Calculated properties

SnP₃ (tin triphosphide) (R-3m, rhombohedral) by PBEsol => volume 20.2 Å³ per atom [lab value: volume = 20.65 Å³/atom (diffraction)]
CuAu-I Ga₀.₅Al₀.₅As, uniaxial ε_[001] = +1.6%, ε⊥ = 0 by PBEsol => hole mass (harmonic mean over directions) 0.138 m_e, energy relative to the unstrained cell 1.924 meV/atom, uniaxial stress, positive in tension 1.703 GPa
BiMoI₄Br₂ (C2, monoclinic), temperature: 300 by PET-OMat, anharmonic (SCPH), on a structure that the potential relaxed and DFT didn't => lowest static frequency in the superlattice at 300 K by SCPH in a learned potential 6 cm⁻¹, static frequency of the softest mode that doubles the cell at 300 K by SCPH in a learned potential 6 cm⁻¹, static frequency of the lowest optical mode at Γ, if it's polar, at 300 K by SCPH in a learned potential 17 cm⁻¹, anharmonicity σ, with zero-point motion, at 300 K by SCPH in a learned potential 0.28, vibrational free energy at 300 K by SCPH in a learned potential -80.3 meV per atom
ZnGeWO₆ (P312, trigonal) by r2SCAN+rVV10 => density 7.77 g/cm³, energy above competing phases 110 meV/atom, cohesive energy 5.45 eV/atom
MgZn3Te4 (I-42m) by r²SCAN => mean electron mass 0.15 electron masses
RhSbO₄ (P-42₁m, tetragonal) by r²SCAN => density 7.15 g/cm³, energy above competing phases 6 meV/atom, cohesive energy 4.52 eV/atom
ScRhB₂ (Pnma, orthorhombic) by r²SCAN => density 6.24 g/cm³, energy above competing phases 1 meV/atom, cohesive energy 6.30 eV/atom, states at Fermi level 0.10 per eV per atom
A15 V₃Au by r²SCAN => calculated band gap 0.00 eV [lab value: band gap = 0 eV (A15, a metal, no gap)]